formula, symmetry, case, theory, remark, result, experimental value
ZnKP, "P-6m2, #187", -, DFT-HSE06, -, theoretical band-gap energy 1.65 eV, -
Na4CrSO8, Amm2, -, LDA+U, -, atomic volume 12.2 Å^3/atom, -
Fe3F8, "P-1, #2", -, r2SCAN+U, -, crystallographic density Dx 3.71 g/cc; ΔE vs. competing phases 55 meV atom⁻¹, -
K3AsSe3, "P2_13, #198", -, r2SCAN+rVV10, -, crystallographic density Dx 3.18 g/cc; ΔE vs. competing phases -49 meV atom⁻¹; cohesive energy of the solid 3.06 eV/atom, -
PtEr2 (010), "Pnma, #62", -, DFT-r2SCAN, -, workfunction 3.23 eV, -
ReVMgO7, "P2_1, #4", -, DFT-r2SCAN, -, atomic volume 17.1 Å^3/atom, -
MgSiV2O8, "Amm2, #38", -, DFT-PBEsol, doubtful: it includes the strain energy of another functional's geometry, E_f -2.33 eV/atom, -
CrCsCl3, "Pm-3m, #221", -, r2SCAN+rVV10, -, crystallographic density Dx 3.86 g/cc; cohesive energy of the solid 3.58 eV/atom; DOS at the Fermi level 0.179 per eV per atom, -
Mg3Sb2, P-3m1, -1.5% uniaxial strain along [11-20], DFT-PBEsol, -, average Poisson strain 0.489 %, -
CaGe2P2, R-3m, -, r2SCAN+rVV10, -, crystallographic density Dx 4.03 g/cc; ΔE vs. competing phases 88 meV atom⁻¹; cohesive energy of the solid 3.99 eV/atom; DOS at the Fermi level 0.07 per eV per atom, -
YKS2, "R-3m, #166", -, DFT-HSE06, -, theoretical band-gap energy 3.33 eV, "YKS2 (R-3m): band gap = 4.01 eV (doped, band edge in photoluminescence excitation)"
Zr4S5Se3, Pm, -, DFT-PBE, -, direction-averaged hole mass mh (harmonic mean) 0.383 m_e, -
CaTe, "P-6m2, #187", no spin, r2SCAN+rVV10, -, crystallographic density Dx 4.26 g/cc; cohesive energy of the solid 4.10 eV/atom, "CaTe (B1, Fm-3m): density = 4.33 g/cm³; CaTe (Fm-3m): cohesive energy = 662 kJ/mol, or 3.43 eV per atom (heats of formation)"
Co4SiP, P4/mmm, -, DFT-r2SCAN, -, E_f -0.25 eV/atom, -
2H-SnS2, -, -0.5% biaxial strain in the (0001) plane, DFT (LDA), -, direction-averaged hole mass mh (harmonic mean) 0.420 m_e; strain energy per atom 0.534 meV atom⁻¹; average of the two in-plane principal stresses (tension taken as positive) -0.800 GPa, -
CsFe2As2O7, "P1, #1", -, r2SCAN+U, -, maximum local magnetic moment 3.76 Bohr magnetons; magnetisation μ0M 0.00 T; E(lowest non-FM order) − E(FM) -7 meV per magnetic atom, -
PdAcYSe2S, "Cmcm, #63", compare: mixture, PBEsol against the same mixture, -, PBEsol energy relative to the mixture of competing phases -49 meV atom⁻¹, -
Hf3N4, "R-3m, #166", -, r2SCAN+rVV10, -, ΔE vs. competing phases 77 meV atom⁻¹, -
Sn2SrCl6, "Pnma, #62", -, r2SCAN+rVV10, -, E_f -1.78 eV/atom, -
ordered Ta0.5Nb0.5N, "P-6m2, #187", -, DFT-r2SCAN, -, bulk modulus B 347 GPa, -
Nb3HfSi4, "Pmmn, #59", -, MACE-MPA-0 (machine-learned potential), -, E_f -0.37 eV/atom, -
PdLi, "R-3m, #166", -, DFT-r2SCAN, -, crystallographic density Dx 6.86 g/cc; ΔE vs. competing phases -47 meV atom⁻¹; cohesive energy of the solid 3.25 eV/atom; DOS at the Fermi level 0.27 per eV per atom, -
TiFeBa2O6, "I4/mmm, #139", -, r2SCAN+U, -, crystallographic density Dx 6.21 g/cc; ΔE vs. competing phases 33 meV atom⁻¹; DOS at the Fermi level 0.07 per eV per atom, -
Mg3La5, "Cmmm, #65", -, DFT-PBE, -, bulk modulus B 31 GPa, -